DFT results

CaP (space group P-6m2) by r2SCAN meta-GGA -> energy above the hull (EAH) 42 meV atom⁻¹, cohesive energy of the solid 3.98 eV/atom, mass per unit volume 2.43 g/cm^3
Cu2CdVS2Se2 (space group Fmm2), same cell size and shape as Cu2CdSnS2Se2 by r2SCAN meta-GGA -> net spin moment 0.12 μB/atom
AgHg2GaS4 (space group I-42m), +2% biaxial strain in the (001) plane, other dimensions held by PET-OMat-S (machine-learned potential) -> lowest optical phonon frequency at Γ (imaginary shown as negative) 28.45 cm⁻¹
C15H12N2O3 (space group P21) by r²SCAN+rVV10 -> electron occupation of the 2p subshell per nitrogen atom 3.4, mean energy of the filled nitrogen 2p states measured from the valence band edge -3.19 eV
Rh2TaSi (space group Cmcm) by r2SCAN meta-GGA -> optical absorption per unit volume of a small spherical particle in water between 400 and 700 nm 9.8 μm²/μm³, optical absorption per unit volume of a small spherical particle in water between 700 and 1350 nm 3.2 μm²/μm³
F-43m CdS(100) on F-43m InAs(100), fit 4 by r²SCAN+rVV10 -> shortest interfacial contact distance 2.59 angstrom
Ti4MoBi (space group C2/m) by r2SCAN meta-GGA -> free-carrier plasma frequency 2.55 eV, Fermi-surface rms average of vF 2.84 ×10⁵ m/s, bulk resistivity × electron mean free path 22.9 ×10⁻¹⁶ Ω m², plasma frequency along the direction where it is lowest 1.79 eV, max. plasma freq. 3.24 eV, ρλ product along the best axis 14.1 ×10⁻¹⁶ Ω m²
Pd14AgSe (space group Amm2) by r2SCAN meta-GGA -> resistivity × MFP, worst axis 19.0 ×10⁻¹⁶ Ω m², spin polarization of the current -18 %
RuC4O4 (space group Ibam), O vacancy, site 8j at 0.09 0.4 0, in the growth that favours it most by r²SCAN+rVV10 with HSE06 band edges -> defect formation energy at mid-gap 2.48 eV
MoIr2Al8 (space group Immm) by r2SCAN meta-GGA -> optical absorption per unit volume of a small spherical particle in water between 400 and 700 nm 8.3 μm²/μm³, optical absorption per unit volume of a small spherical particle in water between 700 and 1350 nm 4.4 μm²/μm³
CaGeBi (space group Cmcm) by r²SCAN+rVV10 -> electron occupation of the 4s subshell per germanium atom 1.6, occupied Ge 4s band centre relative to EF -8.35 eV, electron occupation of the 4p subshell per germanium atom 3.3, occupied Ge 4p band centre relative to EF -2.70 eV, electron occupation of the 6s subshell per bismuth atom 1.9, occupied Bi 6s band centre relative to EF -10.96 eV
Zr4CON2 (space group P2/m) by r2SCAN meta-GGA -> absorptive part of the interband relative permittivity at 3 eV 3.5, absorptive part of the interband relative permittivity at 5 eV 4.6
AgBi2PdO6 (space group R3) by r2SCAN meta-GGA -> Fermi-level DOS projected onto Ag 4d orbitals (per eV per Ag atom) 0.22, Fermi-level DOS projected onto Bi 6s orbitals (per eV per Bi atom) 0.12, Fermi-level DOS projected onto Bi 6p orbitals (per eV per Bi atom) 0.024, Fermi-level DOS projected onto Pd 4d orbitals (per eV per Pd atom) 0.19, Fermi-level DOS projected onto O 2p orbitals (per eV per O atom) 0.20
defect chalcopyrite CdAl2S4 (space group I-4) by r2SCAN meta-GGA -> G 23.3 GPa, Young's modulus (Y) 59.3 GPa, Poisson's ratio 0.27, mass per unit volume 3.07 g/cm^3, bulk modulus under hydrostatic loading 43.9 GPa, universal anisotropy index A^U 1.2; vs experiment: density = 3.06 g/cm³ (thiogallate), bulk modulus = 44.6 GPa (tetragonal)
FeH10C8O12 (space group P-1) by r²SCAN+U+rVV10 -> computed Eg (direct) 2.26 eV
Sc8P3Se4S (space group R-3m) by r2SCAN meta-GGA -> EFG tensor eigenvalue Vzz for P -0.14 ×10²¹ V/m², EFG asymmetry (P) 0.01, EFG tensor eigenvalue Vzz for S 0.00 ×10²¹ V/m²
Na7O2At3 (space group I4/mmm) by r2SCAN meta-GGA -> computed Eg (direct) 2.25 eV, computed Eg^SOC 2.10 eV, computed smallest same-k valence-to-conduction gap with SOC 2.10 eV
LaSc2Ru (space group P4/mmm) by r2SCAN meta-GGA -> average Bader volume per La atom 36.5 Å^3, average Bader volume per Sc atom 14.1 Å^3, average Bader volume per Ru atom 30.1 Å^3
GePbC (space group I-4m2) by HSE06 hybrid DFT (remark: doubtful: it includes the strain energy of another functional's geometry) -> formation enthalpy 0.99 eV/atom
B2 SmRh(110)/cubic zinc ferrite (110) by r²SCAN+rVV10 (remark: this method failed a lab check: work of separation) -> interfacial work of separation 2.75 J m-2
cuprostibite (dicopper antimonide) by r²SCANh -> volume per atom 16.1 Å³/atom; vs experiment: volume = 16.28 Å³/atom (diffraction)
Au2ZrGa (space group Fm-3m) by r2SCAN meta-GGA -> computed band-gap energy 0.00 eV
cubic ScPd3(100)/rhombohedral NaErS2(10-14) by r²SCAN+rVV10 with HSE06 band edges (remark: this method failed a lab check: a barrier's change between two metals on one substrate; 4f levels left out) -> electron barrier height 0.788 eV, hole barrier height 2.35 eV
C9H9N3O6RbS2V (space group P-1) by r²SCAN+rVV10 -> EFG tensor eigenvalue Vzz for Rb -3.29 ×10²¹ V/m², EFG asymmetry (Rb) 0.98, Rb NQCC (absolute value) 10.6 MHz, max. NQR freq. (Rb) 6.11 MHz, EFG tensor eigenvalue Vzz for V -6.82 ×10²¹ V/m², EFG asymmetry (V) 0.52
Ca4LaN3 (space group R-3m), spin-orbit: if heavy by phonons alone in r²SCAN, at 300 K -> r2SCAN electron-phonon resistivity at 300 K, SOC-corrected where applicable 14.40 uOhm cm, r2SCAN electron mean free path at 300 K, including any spin-orbit correction 29.2 nm
Pb4STe3 (space group R-3m) by SCAN -> formation enthalpy -0.45 eV/atom
TaW6 (space group R-3m), (10-14) surface by r²SCAN+D4 -> surface energy per unit area 4.03 J m-2
Cu2InBS4 (space group I-4), neutral v_In defect, In-rich conditions by r2SCAN meta-GGA -> formation energy before relaxation 3.39 eV
Pd4Ag3 (space group I4/mmm) by r2SCAN meta-GGA -> unscreened Drude plasma frequency ħω_p 6.01 eV, unscreened plasma energy (minimum over polarisation directions) 5.53 eV, Q_LSP (−ε′/ε″) at 633 nm 0.52, solar absorptance at zero transmittance 32 %, daylight transmission at 10 nm thickness 27 %, spectral width of the indefinite-permittivity range 0.00 eV
Ba2ZnSi (space group P21/m) by r2SCAN meta-GGA -> average Bader charge of Ba 1.12 e, average Bader charge of Zn -0.70 e, average Bader charge of Si -1.54 e
YWN3 (space group P21/m), calculated at 300 K by r2SCAN meta-GGA -> 3rd-order/2nd-order force ratio in percent for thermal displacements with classical statistics 13, percentage contribution of four-phonon processes to the scattering of heat-carrying phonons 4, percentage contribution of tunneling to thermal conductivity 3
spinel Co3Se4 (space group Fd-3m) by DFT (PBEsol) (remark: without LO-TO splitting) -> ω_max(Γ) 296 cm⁻¹